r2SCAN gives Eu(SO4)Cl (P21/c) a hull distance of 0.0 meV atom⁻¹, a cohesive energy of the solid of 4.69 eV atom⁻¹, a DOS at the Fermi level of 0.43 per eV per atom, an unrenormalized Sommerfeld coefficient γ_0 of 7.07 mJ/(mol K²) and a ρ of 4.46 g/cm³. r2SCAN gives Ca5Au2Bi (I4/mcm) a hull distance of 19 meV atom⁻¹, a cohesive energy of the solid of 3.24 eV atom⁻¹, a DOS at the Fermi level of 0.50 per eV per atom, an unrenormalized Sommerfeld coefficient γ_0 of 9.44 mJ/(mol K²), a ρ of 5.64 g/cm³ and a DFT+SOC formation energy of -0.804 eV atom⁻¹. r2SCAN+rVV10 predicts that PtGeO4 (C2/m) has a phonon contribution to the entropy (T = 50 K) of 6.0 J/(mol K), a phonon contribution to the entropy (T = 100 K) of 20.4 J/(mol K), a phonon contribution to the entropy (T = 200 K) of 55.2 J/(mol K), a phonon contribution to the entropy (T = 298 K) of 90.6 J/(mol K), a phonon contribution to the entropy (T = 600 K) of 175.8 J/(mol K) and a phonon contribution to the entropy (T = 1000 K) of 247.2 J/(mol K). r2SCAN predicts that Ta4N5 (I4/m) has a specific heat capacity at 300 K of 0.215 J g⁻¹ K⁻¹ and a C_el of 0.9 J/(mol K). r2SCAN gives MnAu5Ga (Cmcm) a hull distance of 52 meV atom⁻¹, a cohesive energy of the solid of 3.47 eV atom⁻¹, a DOS at the Fermi level of 0.30 per eV per atom, an unrenormalized Sommerfeld coefficient γ_0 of 4.90 mJ/(mol K²), a ρ of 14.86 g/cm³ and a DFT+SOC formation energy of -0.160 eV atom⁻¹. r2SCAN gives Co5Zn2SiB2 (P4/mbm) a hull distance of 31 meV atom⁻¹, a cohesive energy of the solid of 4.57 eV atom⁻¹, a DOS at the Fermi level of 0.23 per eV per atom, an unrenormalized Sommerfeld coefficient γ_0 of 5.4 mJ/(mol K²) and a ρ of 8.06 g/cm³. PBEsol predicts that CaBi2O6 (P-31m) has a lowest optical phonon frequency at Γ (imaginary shown as negative) of 72.31 1/cm, a coefficient of linear expansion at 300 K averaged over the three principal axes of 8.439 ×10⁻⁶ K⁻¹, a Grüneisen parameter at 300 K of 0.858, a heat capacity C_p at 300 K of 181.98 J/(mol K) and a S(298.15 K) of 204.03 J/(mol K). r2SCAN gives Sr2PdAl7 (P-4m2) a hull distance of 45 meV atom⁻¹, a cohesive energy of the solid of 3.66 eV atom⁻¹, a DOS at the Fermi level of 0.35 per eV per atom, an unrenormalized Sommerfeld coefficient γ_0 of 8.2 mJ/(mol K²) and a ρ of 3.64 g/cm³. r2SCAN gives Cu4ScS4 (I-42m) a hull distance of 118 meV atom⁻¹, a cohesive energy of the solid of 4.19 eV atom⁻¹, a DOS at the Fermi level of 0.64 per eV per atom, an unrenormalized Sommerfeld coefficient γ_0 of 13.59 mJ/(mol K²) and a ρ of 4.42 g/cm³. r2SCAN gives LaZnGeF (P4/nmm) a hull distance of 0.0 meV atom⁻¹, a cohesive energy of the solid of 4.48 eV atom⁻¹, a DOS at the Fermi level of 0.07 per eV per atom, an unrenormalized Sommerfeld coefficient γ_0 of 0.68 mJ/(mol K²) and a ρ of 6.69 g/cm³. PBEsol+DMFT gives FeCuGa2 (P4/mmm) a Sommerfeld coefficient γ of 24.752 mJ/(mol K²). PBEsol+DMFT predicts that a (110)-oriented film of CrMnAl2 (ca. 10 Å thick) has a Sommerfeld coefficient γ of 11.944 mJ/(mol K²). r2SCAN, harmonic gives Sc2GaAl5 (P4/mmm) (element: Ga) an upper bound over lower bound of the lowest forbidden phonon frequency range (DFT-r2SCAN, 1 if there is none) of 1, a zero-point energy (r2SCAN) of 43.5 meV atom⁻¹, an entropy of lattice vibrations at 298 K at the r2SCAN level of 196.8 J/(mol K), a r2SCAN Ga-projected mean phonon frequency ⟨ω⟩ of 139 1/cm, a Ga-sublattice mean force constant at the r2SCAN level of 86 N/m and an RMS displacement of Ga along one axis at 0 K (r2SCAN) of 0.0432 angstrom. PBEsol predicts that WMoRh2 (P4/mmm) has a S(298.15 K) of 128.96 J/(mol K). r2SCAN gives In2Zr2TiS6 (C2/m) a hull distance of 43 meV atom⁻¹, a cohesive energy of the solid of 4.88 eV atom⁻¹, a DOS at the Fermi level of 0.23 per eV per atom, an unrenormalized Sommerfeld coefficient γ_0 of 6.1 mJ/(mol K²) and a ρ of 4.22 g/cm³. r2SCAN+DMFT at 600 K with a fixed double counting predicts that Ti4Mn4N (R-3m) (double counting: fixed, bands: r2scan, kelvin: 600) has a magnetic-ion contribution to the states at the poorer edge of the DMFT gap (0 if there is no gap or a wide band sets it) of 0.00 % and an electronic heat capacity coefficient by DMFT of 27.9 mJ/(mol K²). r2SCAN+rVV10 predicts that InAl4Sb5 (Imm2) has a phonon contribution to the entropy (T = 50 K) of 54 J/(mol K), a phonon contribution to the entropy (T = 100 K) of 133 J/(mol K), a phonon contribution to the entropy (T = 200 K) of 259 J/(mol K), a phonon contribution to the entropy (T = 298 K) of 347 J/(mol K), a phonon contribution to the entropy (T = 600 K) of 514 J/(mol K) and a phonon contribution to the entropy (T = 1000 K) of 639 J/(mol K). PBEsol+DMFT gives Fe2CoSn3 (Cmmm) a Sommerfeld coefficient γ of 107.76 mJ/(mol K²). PBEsol+DMFT gives NiPS(010) (Pca21) (11.0 Å thin film) a Sommerfeld coefficient γ of 3.924 mJ/(mol K²). r2SCAN+rVV10 predicts that BaIn2Bi (Cmcm) has a hull distance of 50 meV atom⁻¹, a cohesive energy of the solid of 3.10 eV atom⁻¹, a DOS at the Fermi level of 0.39 per eV per atom, an unrenormalized Sommerfeld coefficient γ_0 of 3.64 mJ/(mol K²), a ρ of 7.06 g/cm³ and a DFT+SOC formation energy of -0.586 eV atom⁻¹. r2SCAN gives CoRh4Ga5 (P4/mmm) a hull distance of 0.0 meV atom⁻¹, a cohesive energy of the solid of 4.69 eV atom⁻¹, a DOS at the Fermi level of 0.27 per eV per atom, an unrenormalized Sommerfeld coefficient γ_0 of 6.3 mJ/(mol K²) and a ρ of 10.3 g/cm³. r2SCAN+rVV10 gives glassy Ge0.22As0.14Te0.11Se0.53 (remark: a learned potential made the glass) a vibrational contribution to the entropy at 300 K of 4.96 k_B per atom and an energy of zero-point motion of 27.0 meV atom⁻¹. r2SCAN gives Sc6NiTe2 (P-62m) a hull distance of 0.0 meV atom⁻¹, a cohesive energy of the solid of 4.45 eV atom⁻¹, a DOS at the Fermi level of 1.08 per eV per atom, an unrenormalized Sommerfeld coefficient γ_0 of 22.95 mJ/(mol K²), a ρ of 4.97 g/cm³ and a DFT+SOC formation energy of -0.738 eV atom⁻¹. As measured, it has a Sommerfeld coefficient of 60.03 mJ/(mol K²) (from 1.9 to 3 K, from the heat capacity, on a polycrystal). r2SCAN gives HfZrAu2 (P4mm) a hull distance of 1 meV atom⁻¹, a cohesive energy of the solid of 5.32 eV atom⁻¹, a DOS at the Fermi level of 0.50 per eV per atom, an unrenormalized Sommerfeld coefficient γ_0 of 4.68 mJ/(mol K²), a ρ of 14.05 g/cm³ and a DFT+SOC formation energy of -0.613 eV atom⁻¹. PBEsol+DMFT predicts that DyCuNiGe2 (I-4m2) (uniaxial [100] strain of -4.5%) has a Sommerfeld coefficient γ of 5.165 mJ/(mol K²). r2SCAN+U predicts that Cu3GaV4O14 (P1) has a hull distance of 3 meV atom⁻¹, a DOS at the Fermi level of 0.20 per eV per atom, an unrenormalized Sommerfeld coefficient γ_0 of 10.3 mJ/(mol K²) and a ρ of 3.98 g/cm³. r2SCAN gives Ba8Ag2Ga (C2/m) a hull distance of 44 meV atom⁻¹, a cohesive energy of the solid of 2.41 eV atom⁻¹, a DOS at the Fermi level of 0.83 per eV per atom, an unrenormalized Sommerfeld coefficient γ_0 of 21.4 mJ/(mol K²) and a ρ of 4.61 g/cm³. r2SCAN predicts that CuGaTeSe (Cc) has a coefficient of linear expansion at 300 K averaged over the three principal axes of 9.484 ×10⁻⁶ K⁻¹, a Grüneisen parameter at 300 K of 1.077, a heat capacity C_p at 300 K of 96.20 J/(mol K) and a S(298.15 K) of 152.80 J/(mol K). PBEsol+DMFT gives Tl2RhCl2Br4 (C2/m) a Sommerfeld coefficient γ of 15.381 mJ/(mol K²). r2SCAN predicts that Pt6AlGe (I-42m) has a hull distance of 10 meV atom⁻¹, a cohesive energy of the solid of 5.72 eV atom⁻¹, a DOS at the Fermi level of 0.52 per eV per atom, an unrenormalized Sommerfeld coefficient γ_0 of 9.76 mJ/(mol K²), a ρ of 17.55 g/cm³ and a DFT+SOC formation energy of -0.487 eV atom⁻¹. PBEsol+DMFT predicts that PtNiAl2 (Fm-3m) has a Sommerfeld coefficient γ of 3.824 mJ/(mol K²). PBEsol+DMFT gives Nb4WCr3N4 (Amm2) (uniaxial [100] strain of -0.5%) a Sommerfeld coefficient γ of 11.02 mJ/(mol K²).